{"compound": "orthorhombic VW₆Mo₅", "space_group": "Immm, no. 71", "method": "r²SCAN", "volume [Å³ per atom]": 15.6}
{"compound": "monoclinic SrTiO₃ (strontium titanium oxide)", "space_group": "P2₁/m, no. 11", "method": "r²SCAN", "volume [Å³ per atom]": 16.3, "experiment": "SrTiO3 (Pm-3m): volume = 11.91 Å³/atom (diffraction)"}
{"compound": "tetragonal V₂Ir₉Cu", "space_group": "P4/mmm, no. 123", "method": "r²SCAN", "volume [Å³ per atom]": 13.8}
{"compound": "NaH3N3C3O3Cl", "space_group": "R3m", "system": "-2.25% biaxial strain in the (0001) plane", "method": "GGA-PBEsol", "volume [Å³ per atom]": 13.6}
{"compound": "monoclinic Ca₃Ac₂Sb₃O₁₄", "space_group": "C2/m, no. 12", "method": "r²SCAN", "volume [Å³ per atom]": 14.1}
{"compound": "rhombohedral Ca₂TlIO₆", "space_group": "R3, no. 146", "method": "SevenNet-0 (machine-learned potential)", "volume [Å³ per atom]": 15.9}
{"compound": "SnPt2S2Se4", "space_group": "C2", "method": "r2SCAN+D3(BJ)", "volume [Å³ per atom]": 22.9}
{"compound": "orthorhombic NiCN₂ (nickel carbodiimide)", "space_group": "Cmcm, no. 63", "method": "MS1", "volume [Å³ per atom]": 10.0, "experiment": "NiCN2 (P63/mmc): volume = 9.98 Å³/atom (293 K, diffraction)"}
{"compound": "rhombohedral MgCd₄S₃Te₂", "space_group": "R3m, no. 160", "method": "GGA-PBEsol", "volume [Å³ per atom]": 28.1}
{"compound": "cubic YReCo₄", "space_group": "F4̄3m, no. 216", "method": "BEEF-vdW", "volume [Å³ per atom]": 14.0}
{"compound": "cubic Sc₄Rh₇Si₆", "space_group": "Im3̄m, no. 229", "method": "r²SCAN", "volume [Å³ per atom]": 15.1}
{"compound": "triclinic Ti₂F₁₃", "space_group": "P1̄, no. 2", "method": "r2SCAN+rVV10", "volume [Å³ per atom]": 13.8}
{"compound": "rhombohedral BaSrBiSbO₆", "space_group": "R3, no. 146", "method": "DFT-LDA", "volume [Å³ per atom]": 14.8}
{"compound": "orthorhombic HfZr₃Ti₄Ge₄", "space_group": "Amm2, no. 38", "method": "GGA-PBEsol", "volume [Å³ per atom]": 17.5}
{"compound": "YZrTe", "space_group": "P4/nmm", "method": "r2SCAN+SOC", "volume [Å³ per atom]": 25.0}
{"compound": "tetragonal MnPt₇", "space_group": "I4/mmm, no. 139", "system": "+1.5% uniaxial strain along [001]", "method": "GGA-PBEsol", "volume [Å³ per atom]": 14.9}
{"compound": "rhombohedral PdNi", "space_group": "R3̄m, no. 166", "method": "HSE", "volume [Å³ per atom]": 13.4}
{"compound": "monoclinic Cu₄SnPbSe₆", "space_group": "Cm, no. 8", "method": "HSE", "volume [Å³ per atom]": 24.0}
{"compound": "tetragonal SrLa₂Al₂VO₉", "space_group": "I4/mmm, no. 139", "method": "HSE", "volume [Å³ per atom]": 10.9}
{"compound": "monoclinic CuAg₃In₂", "space_group": "P2/m, no. 10", "method": "SevenNet-l3i5 (machine-learned potential)", "volume [Å³ per atom]": 18.6}
{"compound": "rhombohedral Zr₂CoNiSi₂", "space_group": "R3̄m, no. 166", "method": "PET-OMat-S (machine-learned potential)", "volume [Å³ per atom]": 16.8}
{"compound": "Ta2Al", "space_group": "I4/mmm", "method": "HSE", "volume [Å³ per atom]": 17.4}
{"compound": "LaIrRh", "space_group": "Imma", "method": "HISS", "volume [Å³ per atom]": 18.5}
{"compound": "Cd3Be2Se4Te", "space_group": "R3m", "system": "+2% uniaxial strain along [0001]", "method": "GGA-PBEsol", "volume [Å³ per atom]": 24.7}